r²SCANh gives InN an elastic stiffness constant C33 of 236 GPa, an elastic stiffness constant C44 of 53.7 GPa and an elastic stiffness constant C66 of 59.7 GPa. When InN (P63mc) is measured, the C33 is 265 GPa (film, grazing-incidence inelastic x-ray scattering), the C44 is 55 GPa (film, grazing-incidence inelastic x-ray scattering) and the C66 is 58 GPa (film, grazing-incidence inelastic x-ray scattering). HISS predicts that Sr2NiAuP2 in P-6m2 has an elastic stiffness constant C33 of 113.5 GPa, an elastic stiffness constant C44 of 37.46 GPa, a ν (Hill average) of 0.368, a longitudinal acoustic velocity (polycrystalline average) of 4.130 km s⁻¹, a transverse acoustic velocity v_T in polycrystalline form of 1.885 km s⁻¹ and a Debye temperature from elastic wave velocities of 227.6 K. HSE06 gives Hf2GaP in P63/mmc an elastic stiffness constant C33 of 198.6 GPa, an elastic stiffness constant C44 of 108.1 GPa, a ν (Hill average) of 0.261, a longitudinal acoustic velocity (polycrystalline average) of 4.699 km s⁻¹, a transverse acoustic velocity v_T in polycrystalline form of 2.672 km s⁻¹ and a Debye temperature from elastic wave velocities of 331.2 K. B3LYP gives GaAs an elastic stiffness constant C33 of 106 GPa, an elastic stiffness constant C44 of 56.8 GPa and an elastic stiffness constant C66 of 56.8 GPa. In the lab, it shows a C44 of 59.4 GPa (zinc blende, 300 K). PBEsol predicts that ZrTi5N6 in P-3m1 has an elastic stiffness constant C33 of 510.0 GPa, an elastic stiffness constant C44 of 222.8 GPa, a ν (Hill average) of 0.228, a longitudinal acoustic velocity (polycrystalline average) of 9.645 km s⁻¹, a transverse acoustic velocity v_T in polycrystalline form of 5.724 km s⁻¹ and a Debye temperature from elastic wave velocities of 884.9 K.